Computed values

Within HSE, Ca2SnTe2Se (C2/m) is found to have a volume of 30.8 Å3/atom.
cubic Nb3VO4 (Pm-3n, cubic) was studied in r²SCAN, where its volume equals 12.0 Å3/atom.
Within HSE, monoclinic InAl7N5AsP2 (Pm, monoclinic) (uniaxially strained by +1% along [010]) is found to have a volume of 14.5 Å3/atom.
Within PET-OMat-S (machine-learned potential), tetragonal Ca2GeSiN4 (I-4, tetragonal) is found to have a volume of 12.9 Å3/atom.
Within MACE-MPA-0 (machine-learned potential), orthorhombic Sc2AlSi2 (Immm, orthorhombic) is found to have a volume of 17.5 Å3/atom.
Within r²SCAN, rhombohedral Nb2CuC (R-3m, rhombohedral) is found to have a volume of 13.9 Å3/atom.
orthorhombic FeI2Br (Imm2, orthorhombic) was studied in r2SCAN+U+rVV10, where its volume equals 34.2 Å3/atom.
Within r²SCAN, orthorhombic CrAl6 (Cmcm, orthorhombic) is found to have a volume of 15.7 Å3/atom.
W3Se2S4 (P-3m1) was studied in r2SCAN+D4, where its volume equals 19.1 Å3/atom.
Within PET-OMAD-S (machine-learned potential), SrTiPt2Ga (I-4m2) (-1.5% biaxial strain in the (001) plane) is found to have a volume of 19.5 Å3/atom.
Experimentally, CaB6 (Pm-3m) has a volume of 10.21 Å³/atom (diffraction). Within BLYP, cubic CaB6 (calcium hexaboride) (Pm-3m, cubic) is found to have a volume of 10.3 Å3/atom.
Within HSE, BeGeN2 (Pna21) is found to have a volume of 9.1 Å3/atom.
Within r²SCAN, tetragonal TiPd2Pt (P4/mmm, tetragonal) is found to have a volume of 14.8 Å3/atom.
Within PBEsol+D3(BJ), RbCl3 (R-3m) is found to have a volume of 40.5 Å3/atom.
tetragonal MoNi2Ru (P4/mmm, tetragonal) was studied in LDA, where its volume equals 12.0 Å3/atom.
Within r²SCAN, tetragonal MnPdPt (I4/mmm, tetragonal) is found to have a volume of 14.9 Å3/atom.
orthorhombic BaAu2ZnIn (F222, orthorhombic) was studied in HSE, where its volume equals 25.1 Å3/atom.
Within r²SCAN, orthorhombic Sc4HfN5 (Immm, orthorhombic) is found to have a volume of 11.4 Å3/atom.
Experiment gives Ca2CoO3 (Cm) a volume of 19.71 Å³/atom (diffraction). trigonal Ca2CoO3 (P-3m1, trigonal) was studied in HSE, where its volume equals 12.2 Å3/atom.
Within r2SCAN+rVV10, triclinic RbBiCuBr6 (P1, triclinic) is found to have a volume of 34.8 Å3/atom.
triclinic TlAuI6 (P-1, triclinic) was studied in r2SCAN+rVV10, where its volume equals 39.9 Å3/atom.
Within r²SCAN, tetragonal Sr2Pt4AuIn3 (P-4m2, tetragonal) is found to have a volume of 22.4 Å3/atom.
Within r²SCAN, monoclinic Ca5Ir2 (C2/c, monoclinic) is found to have a volume of 27.4 Å3/atom.
L1₂-ordered Pd3Ag ((001) plane strained biaxially by -2.25%) was studied in MACE-MPA-0 (machine-learned potential), where its volume equals 15.7 Å3/atom.
triclinic KCoNpN3 (P-1, triclinic) was studied in r²SCAN, where its volume equals 16.9 Å3/atom.
When unstrained C14H12Cl6Si2 (P-1) is measured, the volume is 13.78 Å³/atom (293 K, diffraction). Within HSE06+D3, triclinic C14H12Cl6Si2 (P-1, triclinic) ((001) plane strained biaxially by +0.5%) is found to have a volume of 13.7 Å3/atom.
Ga3Al4As7 (R3m) was studied in GFN1-xTB (tight binding), where its volume equals 22.7 Å3/atom.
Ta2CSb2 (R-3m) was studied in r2SCAN+rVV10, where its volume equals 19.6 Å3/atom.
monoclinic Mn2Pd (C2/m, monoclinic) was studied in r²SCAN, where its volume equals 14.7 Å3/atom.
Within SevenNet-0 (machine-learned potential), tetragonal La2Ni4CuSi3 (P-4m2, tetragonal) ((110) plane strained biaxially by -1%) is found to have a volume of 16.1 Å3/atom.
C6H18Cr2N12 (R-3) was studied in r2SCAN+rVV10, where its volume equals 10.0 Å3/atom.
orthorhombic InAl4SbAs4 (Imm2, orthorhombic) (at 6 GPa) was studied in r2SCAN+D4, where its volume equals 23.0 Å3/atom.